Computed values

## In1 P1, +1.5% (111) biaxial strain
GGA-PBEsol results
bulk modulus K: 61 GPa
experiment: unstrained In1 P1 (cubic, F-43m): bulk modulus 71 GPa

## Cu2 Hg1 S4 Si1 [Pmn2₁, #31]
r²SCAN results
bulk modulus K: 79 GPa

## Rh2 Si2 Sr1 [I4/mmm, #139], NSP calculation
r²SCAN results
bulk modulus K: 92 GPa

## L12 Ag₃Mg
PET-OMAD-S (machine-learned potential) results
bulk modulus K: 89 GPa

## Ba2AlSbO6 [Fm-3m]
r²SCAN results
bulk modulus K: 166 GPa

## B6 Mo2 V1 [R-3m, #166]
GGA-PBEsol results
bulk modulus K: 311 GPa

## NaCl-type NaH
GGA-PBEsol results
bulk modulus K: 24 GPa
experiment: bulk modulus 19.4 GPa (powder, high-pressure X-ray diffraction)

## B2 CoAl [Pm-3m, #221]
r²SCAN results
bulk modulus K: 177 GPa
experiment: bulk modulus 162 GPa

## In2O3 [Pbcn]
r²SCAN+rVV10 results
bulk modulus K: 188 GPa
experiment: In2O3 (cubic bixbyite, Ia-3): bulk modulus 192.7 GPa (single crystal)

## B4 Re1 V1 W2 [Pmm2, #25]
r²SCAN results
bulk modulus K: 345 GPa

## CaBeGe [P4/nmm]
r²SCAN results
bulk modulus K: 61 GPa

## Al2 In1 N1 P2 [P3m1, #156]
PET-OMAD-S (machine-learned potential) results
bulk modulus K: 93 GPa

## Cs1 F5 Ni1 Pd1 [Imma, #74]
r²SCAN+rVV10 results
bulk modulus K: 54 GPa

## C1 Si1 Ta1 W1 [P3m1, #156]
PET-MAD-S 1.6 (machine-learned potential) results
bulk modulus K: 233 GPa

## Ge4 Ta1 W1 [P4/mmm, #123]
GGA-PBEsol results
bulk modulus K: 178 GPa

## Co1 Na1 Ni3 O8 [P-3m1, #164]
r²SCAN+rVV10 results
bulk modulus K: 94 GPa

## Cu1 P1 Sr1 [P6₃/mmc, #194]
PET-OMAD-S (machine-learned potential) results
bulk modulus K: 68 GPa

## Lu1 Ru2 Si2 [I4/mmm, #139]
PET-OMAD-S (machine-learned potential) results
bulk modulus K: 159 GPa

## LaB₃C₃ clathrate, NSP calculation
GGA-PBE results
bulk modulus K: 248 GPa

## NaB2F7 [C2]
r²SCAN results
bulk modulus K: 11 GPa

## N2 Nb1 Ti1 [P-6m2, #187]
PET-OMAD-S (machine-learned potential) results
bulk modulus K: 275 GPa

## C3 Hf1 Ta2 [I4/mmm, #139]
GGA-PBEsol results
bulk modulus K: 312 GPa

## rutile-type CrO₂
r²SCAN results
bulk modulus K: 255 GPa
experiment: bulk modulus 235 GPa (powder, high-pressure X-ray diffraction)

## S3 Se3 U2 Zr1 [P-62m, #189]
r²SCAN results
bulk modulus K: 105 GPa

## Br2 Ho1 O2 Sc1 [Pmma, #51]
r²SCAN+rVV10 results
bulk modulus K: 44 GPa

## Cu1 Rh3 [Pmmm, #47]
PET-OMat-S (machine-learned potential) results
bulk modulus K: 216 GPa

## Al2 In1 N3 [P3m1, #156], +3% (0001) biaxial strain
GGA-PBEsol results
bulk modulus K: 144 GPa

## Al8 Os3 Ru1 [Immm, #71]
GGA-PBEsol results
bulk modulus K: 197 GPa

## MgZnO2 [P3m1]
GGA-PBEsol results
bulk modulus K: 132 GPa

## Ga1 P1, -1% (111) biaxial strain
GGA-PBEsol results
bulk modulus K: 91 GPa
experiment: unstrained Ga1 P1 (zinc blende, F-43m): bulk modulus 87.5 GPa (single crystal, single-crystal XRD in diamond anvil cell)

## Cl3 F1 Na4 [Pm-3m, #221]
GGA-PBE results
bulk modulus K: 26 GPa

## B4 Si2 Zr3 [Cmmm, #65]
GGA-PBE results
bulk modulus K: 189 GPa